Computed values

At the PBEsol, quasi-harmonic to first order level, WPdP8 (space group P-31c) shows a mean linear thermal expansivity at room temperature calculated with the PBEsol functional of 6.6 ×10⁻⁶ K⁻¹, an average αL (PBEsol, 300–1000 K) of 7.4 ×10⁻⁶ K⁻¹, an average Grüneisen parameter at room temperature (PBEsol) of 1.34 and a PBEsol thermal pressure coefficient at room temperature of 3.12 MPa/K.

Experiment gives Zn0.8Mg0.2O (alloy, Fm-3m) a smallest direct gap of 4.73 eV (film, abstract says band gap). At the HSE06@PBE level, MgZn4O5 (space group I-4) shows a calculated minimum direct energy gap of 2.957 eV.

As measured, unstrained C (Fd-3m) has a volume of 5.67 Å³/atom (313 K, diffraction). According to DFT (PBEsol), C (space group Fd-3m) (-0.8% uniaxial strain along [001]) has a mean atomic volume of 6 Å3/atom.

At the DFT (r2SCAN) level, NiP3O9 (space group P1) shows a maximum local magnetic moment of 0.90 Bohr magnetons, a μ_0M_s of 0.06 T and a FM stabilisation energy against the most favourable competing order of 2 meV per magnetic atom.